Measurements on Sr2NI (R-3m) find a volume of 26.69 Å³/atom (150 K, diffraction). At the r²SCAN+rVV10 level, Sr2NI (space group R-3m) shows an average volume per atom of 26.6 A^3/atom. At the DFT (r2SCAN) level, AuAg7 (space group Fm-3m) shows an average volume per atom of 17.3 A^3/atom. At the r²SCAN+rVV10 level, SrBa2I6 (space group P-62m) shows an average volume per atom of 39.8 A^3/atom. At the MACE-MPA-0 (machine-learned potential) level, NbHfSi2C4 (space group P3m1) (-1.5% biaxial strain in the (0001) plane) shows an average volume per atom of 12.7 A^3/atom. At the hybrid DFT (HSE06) level, ZnHg2CdTe4 (space group P-4m2) shows an average volume per atom of 33.7 A^3/atom. At the DFT (r2SCAN) level, Nb2AlLa2K2O10 (space group I4/mmm) shows an average volume per atom of 13.4 A^3/atom. According to DFT (r2SCAN), a random solid solution of ZrC0.5N0.5 (space group Fm-3m) has an average volume per atom of 12.6 A^3/atom. According to DFT (r2SCAN), Ba6PtGeBi (space group P-6) has an average volume per atom of 39.5 A^3/atom. At the DFT (r2SCAN) level, Gd4Na5Si4O16F (space group I-4) shows an average volume per atom of 12.4 A^3/atom. At the DFT (r2SCAN) level, Ir2CoSe4 (space group Fd-3m) shows an average volume per atom of 20.0 A^3/atom. At the DFT (r2SCAN) level, hafnium oxysulfide (space group P213) (+1.5% uniaxial strain along [001]) shows an average volume per atom of 15.4 A^3/atom. As measured, unstrained Cu2ZnSnS4 (I-4) has a volume of 20.02 Å³/atom (293 K, diffraction). According to HSE12s, kesterite CZTS (+1% uniaxial strain along [001]) has an average volume per atom of 20.4 A^3/atom. According to HISS, Sr2CrWO6 (space group I4/m) has an average volume per atom of 11.9 A^3/atom. According to OFR2, CrW2NbN2 (space group P4mm) has an average volume per atom of 11.4 A^3/atom. When C12H10Cd2N16 (P-1) is measured, the volume is 11.77 Å³/atom (293 K, diffraction). According to r²SCAN+rVV10, C12H10Cd2N16 (space group P-1) has an average volume per atom of 11.1 A^3/atom. As measured, MoS2 (P63/mmc) has a volume of 17.73 Å³/atom (diffraction). At the HSE06+D3 level, molybdenum disulfide (space group P63/mmc) shows an average volume per atom of 16.6 A^3/atom. At the DFT (r2SCAN) level, Cd2Ge3O8 (space group C2/m) shows an average volume per atom of 11.4 A^3/atom. At the HSE12s level, L12 Au3Ni shows an average volume per atom of 15.8 A^3/atom. At the PET-OMAD-S (machine-learned potential) level, Pd5AuSn3 (space group P63/mcm) shows an average volume per atom of 16.8 A^3/atom. At the hybrid DFT (HSE06) level, BaCaAu2Bi2 (space group P-3m1) shows an average volume per atom of 29.8 A^3/atom. At the DFT (r2SCAN) level, La2AgAu4Al3 (space group P-4m2) shows an average volume per atom of 21.3 A^3/atom. At the r²SCAN+rVV10 level, KBr2F (space group P4/mmm) shows an average volume per atom of 26.5 A^3/atom. Measurements on IrTa (Pmma) find a volume of 15.47 Å³/atom (diffraction). According to DFT (r2SCAN), IrTa (space group Cmcm) has an average volume per atom of 16.4 A^3/atom. According to r²SCAN+rVV10, HgAg4Cl7 (space group P-1) has an average volume per atom of 22.9 A^3/atom.